Simulation summary

r2SCAN predicts that hexagonal ZrO in P-62m has a cell volume per atom of 12.9 A^3/atom. Measurements on ZrO (Fm-3m) find a volume of 12.33 Å³/atom (diffraction). r2SCAN+U predicts that Co1 O4 Sc2 in Fd-3m has a cell volume per atom of 11.9 A^3/atom. r2SCAN predicts that Pb3Te2Br2 in P-1 has a cell volume per atom of 38.3 A^3/atom. PBEsol predicts that Al2 Ca1 F2 O8 Si2 Sr1 in C2 (ε_biax = -1.5% in the (010) plane) has a cell volume per atom of 10.8 A^3/atom. r2SCAN+rVV10 gives Ge1 Ta2 Te6 in C2/m a cell volume per atom of 27.0 A^3/atom. r2SCAN gives α-MgAgSb a cell volume per atom of 22.4 A^3/atom. Experimentally, it has a volume of 22.27 Å³/atom (diffraction). PBEsol gives C5 Cr1 Nb1 Si3 in P3m1 a cell volume per atom of 11.1 A^3/atom. r2SCAN predicts that Al2 O5 Sr2 in Cc has a cell volume per atom of 13.6 A^3/atom.